First-principles data

Task: estimate the the RPA on formation and cohesion (on r2SCAN's orbitals) result for Nb4AlC2 (P63/mmc).
Answer: ΔE_f^RPA -0.55 eV per atom and RPA atomization energy per atom 7.01 eV per atom

Task: estimate the r2SCAN+rVV10 shifted to the HSE06 gap result for C18H16N2O4 (P-1).
Answer: long-wavelength refractive index 1.90, clamped-ion dielectric permittivity ε(∞) 3.60, index of refraction at 589 nm 2.02, birefringence Δn at long wavelengths 0.756, birefringence at 589 nm 0.969 and absorption threshold for vertical transitions at α = 1 μm⁻¹ 3.52 eV

Q: What does r2SCAN+rVV10 give for AlI3Cl4 (Pmn21)?
A: The E_hull is 59 meV/atom, the cohesive energy is 2.61 eV per atom, the density is 3.26 g/cm³ and the formation energy with SOC is -0.942 eV per atom.

Q: What does DFT (r2SCAN) give for ScAg2Ga (F-43m)?
A: The V/N is 17.7 Å3/atom.

Q: What does DFT (r2SCAN) give for the (010) face of Sr2CaP4 (Fdd2) (8.6 Å thick film)?
A: The VBM depth below vacuum is 3.25 eV.

Q: What does DFT (r2SCAN) give for Ca4AgAl (P4/mmm)?
A: The ε_2 at 3 eV excluding the intraband (Drude) term is 4.4 and the ε_2 at 5 eV excluding the intraband (Drude) term is 2.7.

Task: estimate the DFT (r2SCAN) result for the (10-10) face of Rb2Mo3O9(SeO3) (P6_3) (terminated by O (out of MoO4), with half a layer of Se, O, MoO3 (out of MoO4) and MoO2 beneath).
Answer: O surface-atom displacement along the outward normal, referenced to the slab center -0.09 Å

Task: estimate the r2SCAN+U shifted to the HSE06 gap result for FeP2O7 (P2_1).
Answer: long-wavelength refractive index 2.75, clamped-ion dielectric permittivity ε(∞) 7.58, index of refraction at 589 nm 1.41, birefringence Δn at long wavelengths 0.958, birefringence at 589 nm 1.162 and absorption threshold for vertical transitions at α = 1 μm⁻¹ 0.83 eV

Task: estimate the DFT (r2SCAN) result for La3Ni2Cu3 (Cmcm).
Answer: density 7.11 g/cm³, E_hull (compound itself excluded from the hull) 7 meV/atom, cohesive energy 4.32 eV per atom and density of states at the Fermi level 0.67 per eV per atom

Q: What does DFT (r2SCAN) give for LaY4Ag5 (P4/mmm)?
A: The plasma energy is 4.51 eV, the r.m.s. Fermi speed is 5.53 ×10⁵ m/s, the ρ_0λ product is 13.8 ×10⁻¹⁶ Ω m², the lowest Drude plasma frequency is 3.68 eV, the maximum plasma energy ħω_p is 4.88 eV and the best-axis ρλ is 11.8 ×10⁻¹⁶ Ω m².

Task: estimate the DFT (r2SCAN) result for spinel CdCr2S4 (Fd-3m) (T = 300 K).
Answer: phonon frequency at 50% of cumulative κ_lat (grain size 100 nm) 91 cm⁻¹ and phonon frequency at 90% of cumulative κ_lat (grain size 100 nm) 201 cm⁻¹

Task: estimate the r2SCAN+rVV10 result for BaMgSb2 (P4/nmm).
Answer: DOS at E_F 0.13 per eV per atom

Task: estimate the SevenNet-l3i5 (machine-learned potential) result for SrBa2PbTe4 (P2/m) (remark: without LO-TO splitting).
Answer: top zone-centre optical mode 115 cm⁻¹

Q: What does r2SCAN+rVV10 give for Li2MgTiSe4 (P2/m) (remark: doubtful: it includes the strain energy of another functional's geometry)?
A: The enthalpy of formation is -1.37 eV per atom.

Task: estimate the DFT (r2SCAN) result for Mg5Ni4Ag (P4/mmm).
Answer: principal component of the electric field gradient at the silver site 1.81 ×10²¹ V/m² and silver electric field gradient (EFG) asymmetry parameter 0.00

Q: What does DFT (r2SCAN) give for RaGaSiH (P3m1)?
A: The distance between the nearest gallium and hydrogen atoms is 1.72 Å, the distance between the nearest gallium and silicon atoms is 2.54 Å and the distance between the nearest radium and hydrogen atoms is 2.62 Å.

Task: estimate the r2SCAN+rVV10 result for Y3Ag4InS8 (R-3m).
Answer: one-dimensional rms displacement of Ag atoms at 0 K 0.057 Å, one-dimensional rms displacement of Y atoms at 0 K 0.044 Å, one-dimensional rms displacement of In atoms at 0 K 0.042 Å and one-dimensional rms displacement of S atoms at 0 K 0.055 Å

Task: estimate the r2SCAN+rVV10 with HSE06 band edges result for Pnma LaBO3(101) on C2/c BiVO4(010).
Answer: valence band offset E_v(LaBO3) − E_v(BiVO4) -0.128 eV and conduction band offset E_c(LaBO3) − E_c(BiVO4) 3.47 eV

Task: estimate the r2SCAN with HSE06 band edges result for Ga on Ti's site in BaTiF6 (R-3m) (in the growth that favours it most) (remark: further charges may be stable).
Answer: formation energy (E_F = E_g/2) -0.02 eV

Task: estimate the r2SCAN+U result for Ag3CrF6 (R-3c).
Answer: mean on-site interatomic force constant (IFC) for Ag 54 N/m, mean on-site interatomic force constant (IFC) for Cr 438 N/m and mean on-site interatomic force constant (IFC) for F 101 N/m

Task: estimate the r2SCAN+rVV10 shifted to the HSE06 gap result for BaSr2In2As4 (C2/m).
Answer: calculated offset of the absorption onset above the band gap 0.19 eV, absorption threshold for vertical transitions at α = 10 μm⁻¹ 1.52 eV, α_dir(589 nm) 32 per μm and ideal solar conversion efficiency of a 0.5 micron thick PV cell without phonon-assisted absorption 9.7 %

Task: estimate the hybrid DFT (HSE06) result for K2SmYO4 (P2/m) (remark: 4f levels left out).
Answer: calculated smallest direct band-gap energy E_g,dir 5.40 eV

Q: What does r2SCAN, from the Fermi surface give for W2Si (I4/mcm)?
A: The direction-averaged plasma frequency is 5.51 eV.

Q: What does hybrid DFT (HSE06) give for Rb3TaSe4 (I-43m)?
A: The calculated E_g^dir is 2.994 eV and the direction-averaged hole mass m_h (harmonic mean) is 1.243 m_0.

Q: What does r2SCAN+rVV10 give for Sn3GeS6 (P21/m)?
A: The electron DOS mass m_de is 2.1 m_0, the effective conduction band density of states (300 K) is 7.9e+19 cm^-3, the energy difference between the first and second conduction bands is 0.00 eV, the valence-band hole effective mass is 2.3 m_0, the hole DOS effective mass is 3.7 m_0 and the valence-band effective DOS at 300 K is 1.8e+20 cm^-3.

Task: estimate the r2SCAN+U+rVV10 result for NiFeCl6 (C2/m).
Answer: V/N 22.6 Å3/atom

Task: estimate the DFT (r2SCAN) result for Ba2AlRuO6 (R-3m).
Answer: slope of E_g versus pressure -8.1 meV/GPa, calculated hydrostatic deformation potential of the gap (dE_g/dlnV) 1.11 eV, calculated a_V (lowest direct gap) 1.11 eV, d ln M/d ln V 0.19 and B 137 GPa

Task: estimate the DFT-LDA result for PbSc2S4 (R-3m).
Answer: effective mass of electrons 2.00 m_0

Q: What does DFT (r2SCAN) give for Fe0.54Co0.2B0.09P0.17 glass (remark: a learned potential made the glass)?
A: The isochoric specific heat capacity from harmonic phonons at 500 K is 0.493 J g⁻¹ K⁻¹ and the isochoric specific heat capacity from harmonic phonons at 600 K is 0.500 J g⁻¹ K⁻¹.

Q: What does hybrid DFT (HSE06) give for Fe3OF5 (Pmn21)?
A: The calculated smallest direct band-gap energy E_g,dir is 1.23 eV.

Task: estimate the DFT (r2SCAN) result for Ni2MnIn (Fm-3m).
Answer: V/N 13.7 Å3/atom
Experimentally, it has a volume of 13.96 Å³/atom (diffraction).

Q: What does r2SCAN shifted to the HSE06 gap give for Ga(IO3)3 (P6_3)?
A: The n(E ⊥ c) at 589 nm is 2.10 and the n_c(589 nm) is 1.95.